Simulation summary

crystal  symmetry  system  experimental value  functional  remark  result
MnSbS₂  P2/c, monoclinic  -  -  HSE06  -  calculated band gap 0.00 eV
Li₂RaP₂  I4/mmm, tetragonal  -  -  r²SCAN  -  mean Bader basin volume (Li) 3.7 Å³; mean Bader basin volume (Ra) 29.8 Å³; mean Bader basin volume (P) 33.7 Å³
ScRhGa₅  P4/mmm, tetragonal  -  -  r²SCAN  -  electron phonon coupling lambda 0.38; three lowest branches share of lambda 24 %; superconducting temperature 0.18 K; superconducting temperature anisotropic 0.18 K; superconducting temperature by McMillan's formula 0.21 K; superconducting temperature by Allen and Dynes formula 0.21 K
brookite TiO2  Pbca  Cl on O's site, site 8c at 0.18 0.51 0.35, in the growth that favours it most  -  r²SCAN with HSE06 band edges  further charges may be stable  formation energy with Fermi level at valence band top (charge +1) -1.58 eV
SmPdIn(101̄0) surface  P6̄2m, hexagonal  -  -  r²SCAN  -  surface energy 1.27 J/m²
KLaS2  R-3m  holes  -  r²SCAN + spin-orbit coupling  -  Seebeck coefficient at 300 K (doping 1e+18 per cm³) 601 μV/K; Seebeck coefficient at 300 K (doping 1e+19 per cm³) 407 μV/K; Seebeck coefficient at 300 K (doping 1e+20 per cm³) 243 μV/K; Seebeck coefficient at 300 K (doping 1e+21 per cm³) 156 μV/K
LaMnOSe₂  C2/m, monoclinic  -  -  r²SCAN  -  resistivity times mean free path along worst axis 51.7 ×10⁻¹⁶ Ω m²; spin polarisation of current 96 %
CaCdAsCl  R-3m  on the lattice of CaZnAsCl  -  r²SCAN+D3(BJ)  -  calculated smallest direct gap 1.807 eV
NbV2Ru3  Pmma  -  -  r²SCAN  -  plasma frequency 2.60 eV; rms Fermi velocity 3.09 ×10⁵ m/s; resistivity times mean free path 25.6 ×10⁻¹⁶ Ω m²; lowest plasma frequency 1.59 eV; highest plasma frequency 3.47 eV; resistivity times mean free path along best axis 15.7 ×10⁻¹⁶ Ω m²
MnFe₄Ga  P1̄, triclinic  -  -  r²SCAN, from the optical spectrum  -  plasma energy of the free electrons 4.75 eV
glassy (HfO₂)₀.₆₀₄(Al₂O₃)₀.₁₅₇(La₂O₃)₀.₁₀₁(TiO₂)₀.₁₃₈  -  -  -  r²SCAN+rVV10  a learned potential made the glass; this method failed its lab check; its conductivities tend to be low  Allen-Feldman thermal conductivity (100 K) 0.369 W/(m K); Allen-Feldman thermal conductivity (150 K) 0.519 W/(m K); Allen-Feldman thermal conductivity (200 K) 0.636 W/(m K); Allen-Feldman thermal conductivity (250 K) 0.723 W/(m K); Allen-Feldman thermal conductivity (400 K) 0.867 W/(m K); Allen-Feldman thermal conductivity (500 K) 0.912 W/(m K)
glassy (ZrO₂)₀.₄₉₇(TiO₂)₀.₃₂₈(HfO₂)₀.₁₁₆(Y₂O₃)₀.₀₅₈  -  -  -  r²SCAN+rVV10  a learned potential made the glass  Cahill-Pohl minimum thermal conductivity at 300 K 1.1 W/(m K); Cahill-Pohl minimum thermal conductivity at high temperature 1.2 W/(m K); longitudinal speed of sound 5.69 km/s; transverse speed of sound 2.98 km/s
I4/mmm TiH2(101) on Pmc21 ScAlN2(010) [wurtzite (10-10)]  -  -  -  r²SCAN+rVV10 with HSE06 band edges  this method failed a lab check: a barrier's change between two metals on one substrate  electron barrier 1.71 eV; hole barrier 2.50 eV
Cu3Au-type TiZn₃  -  -  volume 15.20 Å³/atom (diffraction)  r²SCAN  -  volume 14.6 Å³ per atom
glassy C₄₆H₃₂Si₂₂ (2.333 g/cc)  -  -  -  r²SCAN+rVV10  a learned potential made the glass; this method failed its lab check; its conductivities tend to be low  Allen-Feldman thermal conductivity (100 K) 0.366 W/(m K); Allen-Feldman thermal conductivity (150 K) 0.567 W/(m K); Allen-Feldman thermal conductivity (200 K) 0.716 W/(m K); Allen-Feldman thermal conductivity (250 K) 0.825 W/(m K); Allen-Feldman thermal conductivity (400 K) 1.01 W/(m K); Allen-Feldman thermal conductivity (500 K) 1.07 W/(m K)
SbAs₂P  Pm, monoclinic  -  -  r²SCAN+rVV10  -  exfoliation energy 29.0 meV/Å²; exfoliation energy 163 meV/atom; layer step in vacuum level 0.47 eV
glassy (ZnO)₀.₇₄(SnO₂)₀.₂₆  -  -  -  r²SCAN+rVV10  a learned potential made the glass  density 6.03 g/cm³
Ba₈Bi₅As  I4̄, tetragonal  -  -  r²SCAN+rVV10  -  energy of formation -1.18 eV per atom
BaMn(PO4)2  P-3  -  -  r²SCAN+U  -  mean Bader basin volume (Ba) 24.0 Å³; mean Bader basin volume (Mn) 6.5 Å³; mean Bader basin volume (P) 2.8 Å³; mean Bader basin volume (O) 14.5 Å³
Cu₃VTe₃Se  R3m, rhombohedral  -  -  r²SCAN  -  electron Frohlich coupling 0.261; electron polaron binding 4.1 meV; electron polaron mass 1.8 m_e; hole Frohlich coupling 0.128; hole polaron binding 2.0 meV; hole polaron mass 0.42 m_e
Co2Sn3  P63/mmc  -  -  r²SCAN  -  log moment slope with log volume 2.30; hydrostatic bulk modulus 94.2 GPa
CoSeS  P3m1, trigonal  atomically thin sheet, 2-layer-thick film  -  LDA  -  cleavage energy 0.67 J/m²
carbonyl sulfide (COS)  R3m, rhombohedral  at p = 2 GPa  COS (R3m): highest zone-centre phonon 2004 cm⁻¹ (film, 65 K, infrared transmission at normal incidence)  PET-OMat-S+D3(BJ) (machine-learned potential)  without LO-TO splitting  top optical phonon 2030 cm⁻¹
FeGa2SeS3  P1  -  -  r²SCAN  -  elastic constant (C44) 38.7 GPa; elastic constant (C55) 38.0 GPa; elastic constant (C66) 37.6 GPa; elastic constant (C14) 0.4 GPa; elastic constant (C15) -2.4 GPa; elastic constant (C16) 1.7 GPa